First-principles data

1. MoCs<sub>2</sub>OF<sub>5</sub> (I4mm): DFT-PBEsol average volume per atom 21 Å³/atom
2. Ta<sub>2</sub>CaO<sub>6</sub> (Pnma): DFT (r2SCAN) average volume per atom 12 Å³/atom [measured: volume 12.41 Å³/atom (diffraction)]
3. SrCa3Hf4O12 (Pmc21): DFT (r2SCAN) average volume per atom 13 Å³/atom
4. Ta<sub>2</sub>CaBa<sub>2</sub>O<sub>8</sub> (R-3m): DFT-PBEsol average volume per atom 16 Å³/atom
5. InAuPd<sub>6</sub> (C2/m): DFT (r2SCAN) average volume per atom 16 Å³/atom
6. LuRu2Si2 (I4/mmm): DFT (r2SCAN) average volume per atom 16 Å³/atom [measured: volume 16.06 Å³/atom (diffraction)]
7. ordered Sc<sub>4.5</sub>Al<sub>1.5</sub>N (P-3m1): DFT (r2SCAN) average volume per atom 19 Å³/atom
8. Nb<sub>3</sub>WS<sub>7</sub>Te (Pm): r²SCAN+rVV10 average volume per atom 20 Å³/atom
9. BiZnMgSbN<sub>4</sub> (Pc), biaxially strained by +1% in the (001) plane: PET-OMat-S (machine-learned potential) average volume per atom 15 Å³/atom
10. c-Zr<sub>3</sub>N<sub>4</sub>, biaxially strained by +1% in the (001) plane: DFT-PBEsol average volume per atom 11 Å³/atom [measured: unstrained Zr3N4 (I-43d): volume 10.94 Å³/atom (diffraction)]
11. TlSbTe<sub>2</sub> (R-3m): r²SCAN+rVV10 average volume per atom 33 Å³/atom [measured: volume 32.93 Å³/atom (diffraction)]
12. Cu2Rh2Al7 (C2/m): DFT-PBEsol average volume per atom 14 Å³/atom
13. BaTaAsO6 (P312): DFT (r2SCAN) average volume per atom 15 Å³/atom
14. Co<sub>2</sub>Y<sub>3</sub>Si<sub>4</sub> (C2/m): DFT (r2SCAN) average volume per atom 18 Å³/atom
15. NbCs<sub>2</sub>Br<sub>4</sub>F<sub>2</sub> (C2/m): r²SCAN+rVV10 average volume per atom 32 Å³/atom
16. cubic BAs: AFQMC average volume per atom 14 Å³/atom [measured: volume 13.63 Å³/atom (diffraction)]
17. 1T-SiTe<sub>2</sub>, under uniaxial strain of -2% in the [11-20] direction: HSE06+D3(BJ) average volume per atom 25 Å³/atom
18. Sc<sub>2</sub>SrSe<sub>4</sub> (P2/m): r²SCAN+rVV10 average volume per atom 27 Å³/atom
19. ordered NbMo<sub>0.5</sub>W<sub>0.5</sub>Se<sub>4</sub> (Pm), biaxially strained by +2% in the (001) plane: r²SCAN+D3(BJ) average volume per atom 22 Å³/atom
20. CeLiNaSe<sub>3</sub> (P2<sub>1</sub>/m): r²SCAN+rVV10 average volume per atom 24 Å³/atom
21. BaLaNbO5 (P1): DFT (r2SCAN) average volume per atom 15 Å³/atom
22. Cd0.743Mg0.257Te (F-43m), random alloy: r²SCAN+rVV10 average volume per atom 34 Å³/atom
23. SnAg<sub>2</sub>CaSe<sub>4</sub> (I222): r²SCAN+rVV10 average volume per atom 26 Å³/atom
24. ordered HfS<sub>1.25</sub>Te<sub>0.75</sub> (Pm), under uniaxial strain of -0.8% in the [100] direction: HSE06+D3(BJ) average volume per atom 24 Å³/atom